Values from experiment

According to lab measurements, ErCo2Si2 (I4/mmm, 10 atoms per cell, 295 K, diffraction) has a unit-cell volume of 145.6 Å³.
In the laboratory, Sr2FeMoO6 (I4/mmm, Z = 2, diffraction) shows a unit-cell volume of 245.6 Å³.
According to lab measurements, CuBiP2Se6 (P-31c, 20 atoms per cell, 293 K, diffraction) has a unit-cell volume of 491.4 Å³.
In the laboratory, ZrNiSn (half-Heusler, MgAgAs type, F-43m, 12 atoms per cell) shows a unit-cell volume of 228.1 Å³.
In the laboratory, Tl5Te3 (tetragonal, I4/mcm, Z = 4) shows a unit-cell volume of 1003 Å³.
In the laboratory, CaPdF6 (R-3, hexagonal axes, Z = 3, diffraction) shows a unit-cell volume of 340.3 Å³.
According to lab measurements, LuBO3 (calcite, R-3c, hexagonal axes, Z = 6, 298 K) has a unit-cell volume of 338.4 Å³.
According to lab measurements, Ti3Bi4O12 (Fmmm, 76 atoms per cell, diffraction) has a unit-cell volume of 985.8 Å³.
In the laboratory, NH11CuC5O7S (P21, 52 atoms per cell, 293 K, diffraction) shows a unit-cell volume of 487.7 Å³.
In the laboratory, TbP (NaCl type, Fm-3m, Z = 4) shows a unit-cell volume of 184 Å³.
According to lab measurements, NdB6 (Pm-3m, Z = 1, diffraction) has a unit-cell volume of 69.83 Å³.
In the laboratory, C10H8N2O (P-1, 42 atoms per cell, 294 K, diffraction) shows a unit-cell volume of 450 Å³.
In the laboratory, Na6S2ClO8F (Fm-3m, Z = 4, diffraction) shows a unit-cell volume of 1046 Å³.
In the laboratory, NaZr2(PO4)3 (rhombohedral, R-3c, hexagonal axes, Z = 6, single crystal, X-ray diffraction) shows a unit-cell volume of 1528 Å³.
According to lab measurements, NaH8C3PO6 (P21/c, 76 atoms per cell, 150 K, diffraction) has a unit-cell volume of 722.3 Å³.
According to lab measurements, LaB6 (D2_1 (CaB6 type), Pm-3m, Z = 1) has a unit-cell volume of 71.47 Å³.
According to lab measurements, HfVSi (PbFCl type, P4/nmm, 6 atoms per cell) has a unit-cell volume of 95.68 Å³.
According to lab measurements, Cs2NaTiF6 (12L elpasolite, Cs2NaCrF6 type, R-3m, hexagonal axes, Z = 6) has a unit-cell volume of 1053 Å³.
According to lab measurements, Ce2C3 (Pu2C3 type, I-43d, 40 atoms per cell) has a unit-cell volume of 601.2 Å³.
According to lab measurements, LaF3 (tysonite, P-3c1, Z = 6) has a unit-cell volume of 329.8 Å³.
According to lab measurements, CeRhIn5 (tetragonal, P4/mmm, Z = 1) has a unit-cell volume of 163.5 Å³.
In the laboratory, Zn3As2O6 (P21/c, Z = 4, 120 K, diffraction) shows a unit-cell volume of 669.7 Å³.
In the laboratory, Yb3Sn5 (Cmcm, 32 atoms per cell, 293 K, diffraction) shows a unit-cell volume of 863.7 Å³.
According to lab measurements, K2Mg2(SO4)3 (langbeinite, P213, 76 atoms per cell) has a unit-cell volume of 976.2 Å³.
According to lab measurements, Ni2B (I4/mcm, 12 atoms per cell, XRD) has a unit-cell volume of 105.8 Å³.
In the laboratory, Sc2FeRuRh4B2 (P4/mbm, Z = 2, 298 K) shows a unit-cell volume of 263.9 Å³.
In the laboratory, NaBH8C4O4 (C2/c, 72 atoms per cell, 113 K, diffraction) shows a unit-cell volume of 648.5 Å³.
In the laboratory, AlN (cph, P63mc, Z = 2) shows a unit-cell volume of 41.59 Å³.
According to lab measurements, Mn (α, I-43m, 58 atoms per cell) has a unit-cell volume of 712.4 Å³.
In the laboratory, ThO2 (cubic, Fm-3m, Z = 4) shows a unit-cell volume of 175.7 Å³.
According to lab measurements, CsLa2Ag3Te5 (Cmcm, 44 atoms per cell, single crystal, 295 K, single-crystal X-ray diffraction) has a unit-cell volume of 1436 Å³.
In the laboratory, La3Cu4P4O2 (I4/mmm, Z = 2, X-ray diffraction) shows a unit-cell volume of 435.3 Å³.